First-principles data

crystal  symmetry  system  theory  remark  result  experimental value
Tl3In3VBr8  R-3m  -  r2SCAN+U+rVV10 shifted to the HSE06 gap  -  refractive index at 589 nm (across c) 2.34; refractive index at 589 nm (along c) 2.33  -
antiperovskite Y3InC  -  -  HSE06 + spin-orbit coupling  -  undoped Seebeck coefficient with scattering by density of states (300 K) 21 μV/K; undoped Seebeck coefficient with scattering by density of states (600 K) 19 μV/K; undoped Seebeck coefficient with scattering by density of states (900 K) 9 μV/K  -
C6H12Cl2GeSe2  Cmc2_1  -  r2SCAN+rVV10 and r2SCAN  -  electron Frohlich coupling 3.43; electron polaron binding 76 meV; mean longitudinal polar phonon 21 meV  -
Na10CaSn12  I-43m  -  r²SCAN  -  volume 30.6 Å³ per atom  volume = 30.42 Å³/atom (293 K, diffraction)
KAgO  I4/mmm  -  r²SCAN  -  electron mass (in the ab plane) 0.49 m_e; electron mass (along c) 5.2 m_e  -
Cd2TeSe  P-4m2  Va_Te  r2SCAN+rVV10 with HSE06 band edges  further charges may be stable  zero phonon line (electron capture at charge +1) 0.99 eV; mean phonon energy (electron capture at charge +1) 10 meV; classical barrier to nonradiative capture (electron capture at charge +1) 0.01 eV  -
Sr2Zn3Al2  C2/m  -  r²SCAN  -  bulk modulus 46 GPa  -
ZrNb3C2P2  P3m1  -  r2SCAN+SOC  -  density of states within about 0.2 eV of the Fermi level 0.245 states/eV per atom  -
Ca5CuIn4  P4/mmm  -  r²SCAN  -  absorption of a small sphere in water (400 to 700 nm) 28 μm²/μm³; absorption of a small sphere in water (700 to 1350 nm) 6.0 μm²/μm³  -
AgCuZnSnSe4  I-4  Pr on Ag's site, in the growth that favours it most  r2SCAN+rVV10 with HSE06 band edges  further charges may be stable  formation energy with Fermi level at valence band top (charge +2) 1.71 eV; formation energy with Fermi level at valence band top (charge +1) 2.25 eV; formation energy with Fermi level at valence band top (charge 0) 2.81 eV  -
diamond-cubic Ge  Fd-3m  vacancy of Ge next to interstitial O  r²SCAN  -  binding energy (positive if they attract) (v_Ge(0) + O_i(0) → v_Ge–O_i(0)) 1.21 eV; binding energy (positive if they attract) (v_Ge(-1) + O_i(0) → v_Ge–O_i(-1)) 1.19 eV; binding energy (positive if they attract) (v_Ge(-2) + O_i(0) → v_Ge–O_i(-2)) 1.03 eV  -
ScPd2Pt  P4/mmm  -  r²SCAN  -  elastic constant (C11) 245 GPa; elastic constant (C12) 152 GPa; elastic constant (C13) 141 GPa; elastic constant (C33) 245 GPa; elastic constant (C44) 98.4 GPa; elastic constant (C66) 98.8 GPa  -
GaVMoO6  P4_2nm  -  HSE  -  sizes of the largest moments within atomic spheres (V) 0.83 μB; sizes of the largest moments within atomic spheres (Mo) 0.53 μB  -
Li5Fe3Sn2O10  P-1  -  r2SCAN+U  -  electron density of states mass 18 m_e; effective density of conduction states at 300 K 1.9e+21 per cm³; distance to the next conduction band of its spin 0.04 eV; hole density of states mass 24 m_e; effective density of valence states at 300 K 3e+21 per cm³; distance to the next valence band of its spin 0.00 eV  -
Y5Rh2Sn  Fmmm  Va_Y^× (site 2 of 3), 32-atom cell, from the pure elements  r²SCAN  -  formation energy 2.19 eV  -
LaGe  Cmcm  -  r²SCAN  -  interband ε2 (3 eV) 16; interband ε2 (5 eV) 9.0  -
Na2ZnSiO4  Pc  -  r²SCAN  -  shear modulus 35 GPa; Young's modulus 91 GPa  -
LaYPd4Al2  P-6m2  -  r²SCAN  -  plasma frequency 4.67 eV; rms Fermi velocity 5.93 ×10⁵ m/s; resistivity times mean free path 14.2 ×10⁻¹⁶ Ω m²; lowest plasma frequency 3.28 eV; highest plasma frequency 5.23 eV; resistivity times mean free path along best axis 11.7 ×10⁻¹⁶ Ω m²  -
Mn3B4  Immm  -  r²SCAN  -  unscreened plasma energy of free electrons 3.92 eV; least unscreened plasma energy over polarisations 3.13 eV; sunlight absorbed by an opaque piece 44 %; daylight through a 10 nm film 24 %; width of hyperbolic range 0.00 eV; mean interband ε2 from 800 to 2500 nm 34  -
Ba3Sb2O6  P-1  free holes  r2SCAN + spin-orbit coupling  The holes are so heavy that they may hop rather than move in bands, which the calculation assumes  Seebeck coefficient at 900 K (doping 1e+18 per cm³) 715 μV/K; Seebeck coefficient at 900 K (doping 1e+19 per cm³) 517 μV/K; Seebeck coefficient at 900 K (doping 1e+20 per cm³) 317 μV/K; Seebeck coefficient at 900 K (doping 1e+21 per cm³) 110 μV/K  -
amorphous Co71Ta18P11  -  -  r²SCAN  a learned potential made the glass  density 10.7 g/cm³  -
Sn3As2P  I4/mmm  -  r²SCAN  -  states at Fermi level with spin-orbit coupling 0.32 per eV per atom  -
Mg6Ir5Zn  Cmmm  -  r²SCAN  -  formation energy -0.33 eV per atom  -
RbSmO2(0001)/BaPdS2(110)  -  -  r2SCAN+rVV10  -  work of separation 0.31 J/m²; shortest distance across 3.06 Å; interface dipole -1.24 eV  -
MgZr6Sn  P-6m2  -  GGA-PBEsol  -  density of states within about 0.4 eV of the Fermi level 0.908 states/eV per atom  -
Zn2NiV3O8  C2  -  r2SCAN+U  -  quadrupole coupling size (Ni) 4.54 MHz; highest NQR line (Ni) 2.28 MHz  -
Pd7Sb3  C2/m  -  r²SCAN  -  resistivity times mean free path along worst axis 19.1 ×10⁻¹⁶ Ω m²  -
triclinic NiV2O6  -  -  r2SCAN+U  -  vibrational free energy (50 K) 77 meV/atom; vibrational free energy (100 K) 76 meV/atom; vibrational free energy (200 K) 69 meV/atom; vibrational free energy (298 K) 55 meV/atom; vibrational free energy (600 K) -22 meV/atom; vibrational free energy (1000 K) -178 meV/atom  -
Ti2AlC MAX phase  P63/mmc  -  SCAN  the same as without the splitting, since it is a metal in SCAN  highest phonon at Γ with LO-TO splitting 662 cm⁻¹  -
I4/mmm In(110) on P2/c NiWO4(010)  -  -  r2SCAN+rVV10  -  shortest distance across 2.34 Å; interface dipole -0.516 eV  -
MgZn2WO6  R3  at 300 K  r²SCAN  -  frequency below which heat is carried (50%) 48 cm-1; frequency below which heat is carried (90%) 234 cm-1  -
KCeCoF6  P-31c  -  r2SCAN+U  -  energy above hull 136 meV/atom; density 3.67 g/cm³  -